Calculated properties

Within r²SCAN+rVV10, Bi2Te3 [Fmm2] is found to have a theoretical band gap of 0.65 eV. Experiment gives Bi2Te3 (rhombohedral tetradymite, R-3m) a band gap of 0.17 eV.
Within Stillinger-Weber (force field), ZnTe [No. 160] is found to have a volume per atom of 28.4 Å3/atom. In experiments on ZnTe (F-43m), the volume is 28.22 Å³/atom (diffraction).
Sc5Ir3 [C2/m] was studied in r2SCAN, where its volume per atom equals 19.3 Å3/atom.
RhTl₃O₆ [No. 148] was studied in r2SCAN, where its number of electrons in occupied 6s states per Tl atom equals 0.9, its occupied Tl 6s band center relative to the Fermi level equals -5.71 eV, its number of electrons in occupied 6p states per Tl atom equals 0.7, its occupied Tl 6p band center relative to the Fermi level equals -3.99 eV, its number of electrons in occupied 4d states per Rh atom equals 7.1 and its occupied Rh 4d band center relative to the Fermi level equals -2.30 eV.
Within HSE06, the (31-1) surface of CaN [C2/m] (ending in Ca over CaN2, from the bulk band edges) is found to have a surface electron affinity (EA) of 1.76 eV.
Nb₄Ta₄Ti [No. 139] was studied in r2SCAN, where its plasma frequency equals 5.21 eV, its vF,rms equals 3.72 ×10⁵ m/s, its interconnect figure of merit ρλ equals 7.40 ×10⁻¹⁶ Ω m², its minimum plasma energy ħω_p equals 4.45 eV, its maximum plasma energy ħω_p equals 6.46 eV and its ρλ product along the best axis equals 4.91 ×10⁻¹⁶ Ω m².
TiHg₃O₂F₆ [No. 166] was studied in r²SCAN with spin–orbit coupling, where its spin-orbit-induced spin splitting in the valence band equals 0.00 meV, its k-linear spin-splitting coefficient of the valence band equals 0.00 eV Å, its conduction-band spin splitting equals 0.00 meV and its conduction-band spin-splitting coefficient α equals 0.00 eV Å.
SnNb₂Ca₂Ge [No. 63] (+1% uniaxial deformation along [010]) was studied in HSE06, where its volume per atom equals 23.7 Å3/atom.
Within r2SCAN, Sc2HfRh3 [P4/mmm] is found to have a CIE 1976 lightness of 69, a colour parameter a* of 9, a CIELAB b* of 10 and a CIELAB chroma C* of 14.
RhRu [No. 187] was studied in HSE06, where its theoretical band gap equals 0.00 eV.
Within r²SCAN+D4, the (0001) face of trigonal InNa₃Cl₆ [No. 163] (film thickness 18.5 Å) is found to have a surface electron affinity (EA) of 4.46 eV.
Within mTASK, the (100) face of SnAg₃Ba [No. 107] (film thickness 7.4 Å) is found to have a DOS within ~0.2 eV of EF of 0.481 states/eV per atom.
BiBa₄AsI₂ [No. 10] was studied in r²SCAN+rVV10 shifted to the HSE06 gap, where its theoretical excess of the optical onset over the energy gap equals 0.22 eV, its direct optical absorption onset E_onset at 10 μm⁻¹ equals 2.24 eV, its optical absorption coefficient for vertical transitions at a wavelength of 589 nm equals 8.7 per μm and its limiting efficiency of a 0.5-micrometre-thick solar cell based on the direct absorption spectrum equals 28.6 %.
Within r²SCAN shifted to the HSE06 gap, eitelite Na₂MgC₂O₆ is found to have a zero-frequency electronic refractive index of 1.56, a high-frequency dielectric constant of 2.45, a refractive index at a wavelength of 589 nm of 1.58, a Δn (long-wavelength limit) of 0.161, a birefringence Δn at 589 nm of 0.168 and an Abbe number of 70. In the lab, it shows a refractive index of 1.6052 (eitelite, at 589 nm, in the basal plane).
PuSbOS₂ [No. 11] was studied in HSE06, where its theoretical band gap equals 0.00 eV.
scheelite-type YbLiF₄ was studied in r2SCAN, where its energy separation between the spin-up and spin-down valence-band maxima equals 1.02 eV.